Calculated properties

DFT (r2SCAN) predicts that La2H4Se in R-3m has a gap slope with pressure of 2.2 meV/GPa, a computed gap slope with log volume of -0.16 eV, a computed least direct gap slope with log volume of -0.16 eV and a hydrostatic bulk modulus of 71.3 GPa. GFN1-xTB (tight binding) predicts that Pb5Se4Te in R-3m (at 8 GPa) (remark: without LO-TO splitting) has a highest zone-center phonon frequency of 202 cm-1. r2SCAN+rVV10 gives Sb(0001) on Mo2C(111) (ζ-Fe2N structure) a work of separation of 1.89 J/m², a contact angle of 0 degrees and a spacing of 1.29 Å. MACE-MPA-0 (machine-learned potential) predicts that Ru3NiGe4 in Pm has a formation energy of -0.3 eV/atom. DFT (r2SCAN) predicts that Cu4Mg2Y in I4/mmm has a states at the Fermi level of 0.52 per eV per atom. Experiment gives VCuLiO4 (Imma) a saturation moment per atom of 0.1643 μB (single crystal, in a saturating field, along c, 1.3 K, pulsed-field magnetisation). DFT (r2SCAN) predicts that VCuLiO4 in Imma has a net magnetic moment of 0.0 μB/atom. DFT (r2SCAN) gives InZnRhLa2 in P2_1/m a unscreened plasma energy of free electrons of 2.75 eV, a least unscreened plasma energy over polarisations of 2.40 eV, a lowest plasmon of 11.60 eV, a plasmonic quality −ε1/ε2 at 633 nm of 0.00, a sunlight absorbed by an opaque piece of 42 % and a daylight through a 10 nm film of 25 %. DFT (r2SCAN) predicts that Ti12PdIn3 in P4/mmm has an electrons per atom (filled shells, In 5p) of 2.8 and a band centre from the Fermi level (filled shells, In 5p) of -2.47 eV. DFT (r2SCAN) predicts that NaLi2LaCl6 in R3 has an energy above hull of 52 meV/atom, a cohesive energy of 3.91 eV/atom and a density of 2.69 g/cm³. r2SCAN+rVV10 with HSE06 band edges predicts that chlorine at an interstitial site (Cl_i) in cubic InAs in F-43m (at the allowed chemical potentials that minimize its formation energy) has a formation energy with Fermi level in mid gap of 2.08 eV. r2SCAN+U+rVV10 gives HgMnCl4 in R-3m an electrons per atom (filled shells, Hg 5d) of 10, a band centre from the valence band top (filled shells, Hg 5d) of -5.55 eV, an electrons per atom (filled shells, Mn 3d) of 5.2, a band centre from the valence band top (filled shells, Mn 3d) of -2.79 eV, an electrons per atom (filled shells, Cl 3p) of 5.6 and a band centre from the valence band top (filled shells, Cl 3p) of -2.29 eV. DFT (r2SCAN) predicts that C14 Os2Nd has a resistivity times mean free path along worst axis of 12.0 ×10⁻¹⁶ Ω m². r2SCAN shifted to the HSE06 gap + spin-orbit coupling gives Sc3BiS6 in P2_1/m a computed onset above band gap of 0.11 eV, an onset of direct absorption at 10 per μm of 2.66 eV, a direct absorption at 589 nm of 0.00 per μm and an efficiency of an ideal solar cell 0.5 μm thick by direct absorption of 16.2 %. DFT (r2SCAN) predicts that BaAu4Si in Cmcm has a plasma frequency of 3.52 eV, a rms Fermi velocity of 5.92 ×10⁵ m/s, a resistivity times mean free path of 25.7 ×10⁻¹⁶ Ω m², a lowest plasma frequency of 3.13 eV, a highest plasma frequency of 3.98 eV and a resistivity times mean free path along best axis of 20.7 ×10⁻¹⁶ Ω m². rVV10 gives a 2D sheet of PtSe2Br2 in C2/m (3-layer) a cleavage energy of 0.4 J/m2. r2SCAN+rVV10 gives Ca2LaInN in P4/mmm a states at the Fermi level of 0.67 per eV per atom. r2SCAN+rVV10 gives Cs2PdH4 in P42/mnm a computed least direct gap of 3.13 eV. DFT (PBEsol) predicts that a (10-10)-cut slab of VRbBr3 (thickness ≈ 13 Å, Na substituted for the outermost Rb) has a mean distance to the nearest neighbour of 2.727 Å, a height between the outermost atoms of 10.45 Å and a distance from a replaced site to the nearest atom of the rest of the film of 2.904 Å. DFT (r2SCAN) predicts that a neutral sulfur-on-aluminum antisite (S_Al) in AlZr3S in Cmcm (30-atom host supercell) has a density of states within about 0.4 eV of the Fermi level of 0.571 states/eV per atom. DFT (r2SCAN) predicts that 99Ru Mössbauer spectroscopy of RuLa2Ba in R3m has an isomer shift against Ru metal (Ru) of 0.35 mm/s. DFT (r2SCAN) gives 99Ru Mössbauer spectroscopy of IrRuNb14 in Cmmm an isomer shift against Ru metal (Ru) of 0.01 mm/s, a quadrupole coupling (Ru) of 0.84 mm/s, a field gradient Vzz (Ru) of 10.9 ×10²¹ V/m² and a field gradient's asymmetry (Ru) of 0.30. r2SCAN + spin-orbit coupling predicts that valence-band holes in MgCaSi2O6 in C2/c (remark: The holes are so heavy that they may hop rather than move in bands, which the calculation assumes) has a Seebeck coefficient at 900 K (doping 1e+18 per cm³) of 877 μV/K, a Seebeck coefficient at 900 K (doping 1e+19 per cm³) of 679 μV/K, a Seebeck coefficient at 900 K (doping 1e+20 per cm³) of 481 μV/K and a Seebeck coefficient at 900 K (doping 1e+21 per cm³) of 283 μV/K. HSE06 + spin-orbit coupling predicts that valence-band holes in InBi3S6 in Cmc2_1 has a Seebeck coefficient at 900 K (doping 1e+18 per cm³) of 779 μV/K, a Seebeck coefficient at 900 K (doping 1e+19 per cm³) of 592 μV/K, a Seebeck coefficient at 900 K (doping 1e+20 per cm³) of 393 μV/K and a Seebeck coefficient at 900 K (doping 1e+21 per cm³) of 195 μV/K. r2SCAN with HSE06 band edges predicts that Pt vacancy in MgPd2PtO6 in Cmmm (in equilibrium with the phases into which the crystal would decompose) has a formation energy with Fermi level at valence band top (charge 0) of 2.26 eV, a formation energy with Fermi level at valence band top (charge -1) of 2.27 eV and a formation energy with Fermi level at valence band top (charge -2) of 2.32 eV.